Q: What does r2SCAN+rVV10 and r2SCAN give for triclinic MgGa$_2$Te$_2$Se$_2$ (No. 1)?
A: The centre of the most intense infrared absorption band is 249 1/cm, the absolute infrared intensity of the most intense band is 296 km/mol, the total intensity of the IR-active modes is 1546 km/mol and the maximum polar LO phonon wavenumber is 303 1/cm.

Task: estimate the DFT (r2SCAN) result for rhombohedral Y$_3$Ni$_8$Ga (No. 160).
Answer: Drude plasma frequency 2.58 eV, rms Fermi velocity ⟨v_F²⟩^(1/2) 2.19 ×10⁵ m/s, electrical resistivity times electron MFP 17.0 ×10⁻¹⁶ Ω m², ω$_p$,min 2.36 eV, highest plasma frequency ω$_p$ in any direction 2.69 eV and resistivity scaling figure of merit ρλ for the best axis 15.9 ×10⁻¹⁶ Ω m²

Q: What does r2SCAN+rVV10 give for tetragonal indium(I) bromide (No. 141)?
A: The indium electric field gradient (V$_{zz}$) is -4.93 ×10²¹ V/m², the EFG asymmetry parameter η at the In site is 0.66, the In quadrupolar coupling constant C$_Q$ (absolute value) is 92.1 MHz, the max. NQR freq. (In) is 14.8 MHz, the bromine electric field gradient (V$_{zz}$) is 0.51 ×10²¹ V/m² and the EFG asymmetry parameter η at the Br site is 0.40.
In experiments on InBr (Cmcm), the field gradient asymmetry is 0.58 (for In, give or take 0.08, at room temperature, by solid-state NMR, on a powder) and the quadrupole coupling is 67 MHz (for In, for ¹¹⁵In, at room temperature, by solid-state NMR, on a powder).

Task: estimate the r2SCAN+U result for rhombohedral MnCr$_2$SnO$_6$ (No. 146).
Answer: effective density of states for holes at T = 300 K 6e+20 per cm³, E(VB) − E(VB−1) in the spin channel of the valence-band maximum 0.00 eV and absolute energy difference between the majority- and minority-spin VBMs 0.49 eV

Q: What does r2SCAN+rVV10 give for an Al(100)/BaAl$_2$Te$_4$(100) stack?
A: The shortest interatomic distance across the interface is 2.91 Å and the interfacial dipole shift is 0.238 eV.

Task: estimate the hybrid DFT (HSE06) result for antiperovskite Lu$_3$AlC.
Answer: electronic DOS in a window of about ±0.2 eV centered on the Fermi energy 0.098 states/eV per atom

Q: What does DFT (r2SCAN) give for rhombohedral GaRhF$_6$ (No. 148)?
A: The C11 is 97.4 GPa, the C12 is 2.7 GPa, the C13 is 47.7 GPa, the C33 is 128 GPa, the C44 is 70.8 GPa and the C14 is -32.1 GPa.

Task: estimate the DFT (PBEsol) result for Mn2Al2C3 (R-3m).
Answer: maximum local magnetic moment 0.77 μ_B, magnetisation μ$_{0M}$ 0.00 T, magnitude of the spin polarisation of the Fermi-level density of states 0.00 % and energy of the lowest non-ferromagnetic order relative to the ferromagnetic state -14 meV per magnetic atom

Q: What does hybrid DFT (HSE06) give for a neutral Ti antisite on the Mg site in tetragonal Mg$_2$TiSn (No. 123) (32 atoms per supercell)?
A: The electronic DOS in a window of about ±0.4 eV centered on the Fermi energy is 0.451 states/eV per atom.

Task: estimate the DFT (PBEsol) result for InAl4N3As2 (R3m).
Answer: volume per atom 16 Å³ per atom

Task: estimate the DFT (PBEsol) result for TiMoRuPt (Pmmm).
Answer: B$_0$ 261 GPa

Q: What does DFT (r2SCAN) give for tetragonal uranium(VI) oxide(001) surface (No. 141)?
A: The surface energy is 0.6 J/m2.

Q: What does DFT (r2SCAN) give for tetragonal Mg$_3$Pd$_2$Sn (No. 123) (remark: metallic, and in good metals electrons carry most of the heat)?
A: The K/μ is 3.62, the longitudinal sound velocity is 4.01 km s⁻¹, the shear sound velocity is 1.80 km s⁻¹, the v$_m$ is 2.03 km s⁻¹, the Debye temperature (Θ$_D$) is 230 K and the theoretical minimum κ$_L$ is 0.61 W/m·K.

Task: estimate the r2SCAN+U result for orthorhombic CaMg$_{14}$NiO$_{16}$ (No. 47) (evaluated at temperature T = 300 K).
Answer: 50% thermal conductivity accumulation frequency 85 1/cm and 90% thermal conductivity accumulation frequency 249 1/cm

Q: What does DFT (r2SCAN) give for Ag2SiS3 (Cc)?
A: The C46 is -3.6 GPa.

Task: estimate the WC result for hexagonal lanthana (No. 164) (-0.75% axial strain in the [1$\bar{1}$00] direction).
Answer: E$_{strain}$ 0.338 meV atom⁻¹ and uniaxial normal stress (compression negative) -0.858 GPa

Q: What does DFT (r2SCAN) give for Nb on Si's site in amorphous SiO2 (mean over sites) (remark: the same calculation in HSE06 failed its lab check; a learned potential made the glass)?
A: The donor level (+1/0) above E$_v$ is 3.42 eV and the acceptor level (0/-1) above E$_v$ is 5.42 eV.

Q: What does r2SCAN+DMFT at 600 K with a fixed double counting give for Mn6Co3Sn7 (R-3m) (double counting: fixed, kelvin: 600)?
A: The magnetic-ion contribution to the states at the poorer edge of the DMFT gap (0 if there is no gap or a wide band sets it) is 0.00 %.

Task: estimate the DFT (r2SCAN) result for tetragonal CuSn$_4$ (No. 139).
Answer: computed E$_{gap}$ 0.0 eV

Q: What does r2SCAN+rVV10 give for C10H18AgN3O6 (P-1, triclinic)?
A: The B$_0$ is 18 GPa.

Q: What does r2SCAN+U give for orthorhombic CuInO$_3$ (No. 62)?
A: The maximum local magnetic moment is 0.89 μ_B, the magnetisation μ$_{0M}$ is 0.00 T and the energy of the lowest non-ferromagnetic order relative to the ferromagnetic state is -219 meV per magnetic atom.

Q: What does r2SCAN+rVV10 give for rhombohedral indium(III) chloride (No. 148)?
A: The energy above the convex hull is 0.0 meV atom⁻¹, the cohesive energy is 3.11 eV per atom and the crystal density is 3.50 g/cm^3.
As measured, InCl3 (C2/m) has a cohesive energy of 2.92 eV per atom (heats of formation) and a density of 3.46 g/cm³ (298 K).

Task: estimate the DD-r2SCANH result for Sn3ZrSe8 (P-3m1).
Answer: computed E$_{gap}$ 1.2 eV

Task: estimate the r2SCAN+rVV10 with HSE06 band edges result for a Sb antisite on the As site in tetragonal ordered AlSb$_{0.5}$As$_{0.5}$ (No. 115) (defect formation energy minimized over growth conditions).
Answer: defect formation energy E^f for a mid-gap Fermi level -0.02 eV